Calculated properties

Formula	Space group	Theory	Band gap by HSE06 [eV]	experiment
CrFeNaO5	C2/c	DFT-HSE06	1.79	-
Cu3Mn3Ta2O12	Cm	DFT-HSE06	1.08	-
NaCrO2 (sodium chromite)	R3m	DFT-HSE06	4.85	-
β-Zn2BaAs2	-	DFT-HSE06	0.28	band gap = 0.23 eV (tetragonal ThCr2Si2-type (beta), ceramic, four-probe dc conductivity)